First-principles data

1. orthorhombic Ta2NiO6 in Pbcn, no. 60: HSE06, on the structure from r2SCAN+U high-frequency dielectric constant ε_∞ 4.84
2. triclinic MnVP4O14 in P1, no. 1: r2SCAN+U elastic tensor component C24 -5.4 GPa, elastic tensor component C25 -2.2 GPa, elastic tensor component C26 16.9 GPa, elastic tensor component C34 -15.2 GPa, elastic tensor component C35 -5.6 GPa, elastic tensor component C36 22.3 GPa
3. monoclinic SnMgRbTe3 in P21/m, no. 11: r2SCAN+rVV10 mean atoms-in-molecules (AIM) charge on Rb 0.79 e, mean atoms-in-molecules (AIM) charge on Mg 1.60 e, mean atoms-in-molecules (AIM) charge on Sn 0.78 e, mean atoms-in-molecules (AIM) charge on Te -1.06 e
4. zinc-blende ZnSe: PBEsol+U V/N 22.6 Å3/atom; vs measured: volume = 22.55 Å³/atom (diffraction)
5. rhombohedral Co3FeTi2 in R-3m, no. 166: DFT (r2SCAN) (remark: metallic, and in good metals electrons carry most of the heat) B/G 2.29, longitudinal speed of sound 6.02 km s⁻¹, transverse acoustic velocity 3.16 km s⁻¹, mean acoustic wave velocity 3.54 km s⁻¹, characteristic Debye temperature Θ 451 K, minimum phonon thermal conductivity 1.3 W/m·K
6. CaCu6O8 in Fm-3m: DFT (r2SCAN) N(E_F) 0.16 per eV per atom
7. TaRh2Au in Pmmn: DFT (r2SCAN) L* value 80, CIE 1976 a* coordinate 0.00, yellowness (b*) 3, CIELAB chroma C* 3
8. hexagonal MnBa3N3 in P63/m, no. 176, (11-22) face: DFT (r2SCAN) specific surface energy 0.56 J m⁻²
9. tetragonal TaSmNaKO5 in P4/nmm, no. 129, Na on the K site (Na_K): r2SCAN with HSE06 band edges zero-phonon line (ZPL) for electron capture at q = +1 4.10 eV, d_FC (electron capture, initial charge state +1) 1.81 eV, avg. phonon energy (e⁻ capture at q = +1) 48 meV, lower limit on the Huang–Rhys factor for electron capture by a center of charge +1 38.0, classical electron capture barrier for charge state +1 0.73 eV, photoluminescence peak energy for radiative recombination of a conduction-band electron with the defect in charge state +1 2.29 eV
10. cadmium(0001) contact to potassium telluride (110), coincidence cell 2: r2SCAN+rVV10 with HSE06 band edges (remark: this method failed a lab check: a barrier's change between two metals on one substrate) n-type Schottky barrier 1.02 eV, p-type Schottky barrier 1.76 eV
11. triclinic OsBr3Cl2 in P-1, no. 2: r2SCAN+rVV10 shifted to the HSE06 gap index of refraction at 589 nm for light polarized 33° from the c-axis 2.61, 589 nm refractive index along an indicatrix axis inclined at 33° to a 3.15, n(589 nm) at 49° from the b axis 3.37
12. cubic Bi2Ca6O in Fm-3m, no. 225: hybrid DFT (HSE06) V/N 28.0 Å3/atom
13. monoclinic Mn4P3O12 in Cc, no. 9: r2SCAN+U net magnetic moment μ 0.74 μ_B/atom
14. Zr6Fe5Co in Immm: DFT (r2SCAN) mean atoms-in-molecules (AIM) charge on Zr 1.25 e, mean atoms-in-molecules (AIM) charge on Fe -1.25 e, mean atoms-in-molecules (AIM) charge on Co -1.25 e
15. Cd3Se2S in Cc, Se vacancy, site 4a at 0.38 0.08 0.13, in the growth that favours it most: r2SCAN+rVV10 with HSE06 band edges E_form at the VBM (q = +2) -0.47 eV, E_form at the VBM (q = 0) 1.51 eV, E_form at the VBM (q = -1) 3.91 eV, E_form at the VBM (q = -2) 5.62 eV
16. tetragonal ZnNaAsO4 in I-4, no. 82: DFT (r2SCAN) (remark: doubtful) orientationally averaged effective hole mass (harmonic average) 3.066 m_e
17. RbKAs3 in Fmmm: r2SCAN+rVV10 shifted to the HSE06 gap long-wavelength index of refraction 2.86, high-frequency dielectric constant ε_∞ 8.17, optical birefringence (λ → ∞) 1.160, Δn(589 nm) 1.760, direct optical absorption onset E_onset at 1 μm⁻¹ 0.86 eV
18. BaScSiF in P4/nmm, -1.5% biaxial strain in the (100) plane: hybrid DFT (HSE06) lowest optical-branch frequency at the BZ center (negative for an imaginary mode) 64.44 cm⁻¹
19. orthorhombic GeO in Pca21, no. 29, at a temperature of 600 K: r2SCAN+rVV10 single-grain lattice thermal conductivity κ_l (a axis, 100 nm grain) 3.7 W/m·K, intragranular κ_lat along the b axis (grain size 100 nm) 1.1 W/m·K, lattice thermal conductivity along the c axis within a single 100 nm grain 7.0 W/m·K
20. tetragonal Cu2Pd5Y3 in P4/mbm, no. 127: DFT (r2SCAN) real part of the dielectric function at 633 nm -5.8, absorptive part ε_2 of the complex permittivity for 633 nm light 16
21. Ta in Im-3m, +2% uniaxial strain along [001], other dimensions held: AM05 electronic density of states near the Fermi level (within about 0.2 eV) 1.386 states/eV per atom, mean magnitude of the group velocity on the Fermi surface 5.757 10⁵ m/s, isotropically averaged Drude plasma energy 8.644 eV, ab-plane unscreened plasma frequency 8.721 eV, Drude plasma energy ħω_p along the c axis 8.487 eV, ⟨ρλ⟩ (orientational average) 4.339 10⁻¹⁶ Ω m²; vs measured: unstrained Ta (Im-3m): plasma energy = 7.2 eV (295 K, Drude fit)
22. Au2CuSbS4 in I-42m: PET-MAD-S 1.6 (machine-learned potential) V/N 21.9 Å3/atom
23. Ga2GeTe in I-42d: r2SCAN+rVV10 energy above the convex hull 0.0 meV per atom, cohesion energy 3.38 eV per atom, ρ 5.39 g/cc, formation energy E_f calculated with spin–orbit coupling (SOC) -0.221 eV per atom
24. cubic IrRh7 in Fm-3m, no. 225: DFT (r2SCAN) calculated VBM–CBM gap 0.00 eV